Calculated properties

Task: estimate the r²SCAN+SOC result for Al₂C [P6₃/mmc, No. 194].
Answer: DOS within ~0.4 eV of E_F 0.043 states/eV per atom

Task: estimate the DFT-PBEsol result for Mn substituting for Bi (5-fold site) in Ba2Ag4Bi3Sb [C222] (1 in 9).
Answer: DOS within ~0.4 eV of E_F 0.357 states/eV per atom, spin polarization near E_F -8.79 %, net spin magnetisation per cell 4.733 μB and maximum spin magnetic moment on a single atom 4.182 μB

Q: What does DFT-r2SCAN give for In [Cmcm, No. 63]?
A: The DOS within ~0.4 eV of E_F is 0.454 states/eV per atom, the direction-averaged ω_p is 10.19 eV and the product of resistivity and electron mean free path, averaged over directions is 7.429 10⁻¹⁶ Ω m².
In the lab, In (I4/mmm) shows a plasma energy of 10.9 eV (unrestricted Drude plus two-Lorentz fit).

Task: estimate the rMS-RPBEl result for a neutral Cd vacancy in YbCu₄Cd [F4̄3m, No. 216] (24-atom simulation cell) (remark: doubtful).
Answer: DOS within ~0.4 eV of E_F 0.418 states/eV per atom

Q: What does DFT-HSE06 give for a neutral Ca antisite on the Pd site in Ca₂Pd₃Si [R3̄m, No. 166] (24-atom simulation cell)?
A: The DOS within ~0.4 eV of E_F is 0.310 states/eV per atom.

Task: estimate the DFT-r2SCAN result for RhAuSn2 [P-3m1].
Answer: DOS within ~0.4 eV of E_F 0.441 states/eV per atom

Task: estimate the DFT-r2SCAN result for Cr-site Ni in A15 Cr₃Rh (sublattice concentration 1/24).
Answer: DOS within ~0.4 eV of E_F 1.277 states/eV per atom

Task: estimate the DFT-PBEsol result for Ta₂Nb₄As₃Bi₃ [Cm, No. 8] ((100) biaxial strain, ε_∥ = +3%, ε_⊥ = 0).
Answer: DOS within ~0.4 eV of E_F 0.462 states/eV per atom, strain-induced change in total energy 36.28 meV per atom and average in-plane stress (tensile positive) 9.287 GPa

Q: What does DFT-PBEsol give for h-Fe₃O₄ [Cmcm, No. 63] (remark: not the ground state)?
A: The DOS within ~0.4 eV of E_F is 0.932 states/eV per atom, the spin polarization near E_F is -51.30 % and the maximum spin magnetic moment on a single atom is 3.284 μB.
Measurements on Fe3O4 (Fd-3m) find an ordered moment of 3.7 μB (powder, for Fe, 298 K, B (octahedral) site, room temperature uncertain).

Q: What does DFT-r2SCAN give for a neutral Si vacancy (next to 3 C and 1 Ge) in Si4C3Ge [Pmn21] (32-atom cell)?
A: The DOS within ~0.4 eV of E_F is 0.098 states/eV per atom.

Task: estimate the DFT-r2SCAN result for Ru-site Fe in RuB [Immm, No. 71] (dopant: Fe, 12.5%).
Answer: DOS within ~0.4 eV of E_F 0.341 states/eV per atom

Task: estimate the DFT (LDA) result for WRu₆Ti₅ [Cmmm, No. 65].
Answer: DOS within ~0.4 eV of E_F 0.750 states/eV per atom

Q: What does MVS give for BaMgZn2 [R-3m]?
A: The DOS within ~0.4 eV of E_F is 0.652 states/eV per atom.

Task: estimate the AM05 result for YGe₃ [Cmcm, No. 63].
Answer: DOS within ~0.4 eV of E_F 0.329 states/eV per atom

Task: estimate the DFT-HSE06 result for Zr-site Ir in AlB2-type ZrB₂ (sublattice concentration 1/8).
Answer: DOS within ~0.4 eV of E_F 0.190 states/eV per atom

Task: estimate the DFT (LDA) result for γ2-CoZn₁₃.
Answer: DOS within ~0.4 eV of E_F 0.196 states/eV per atom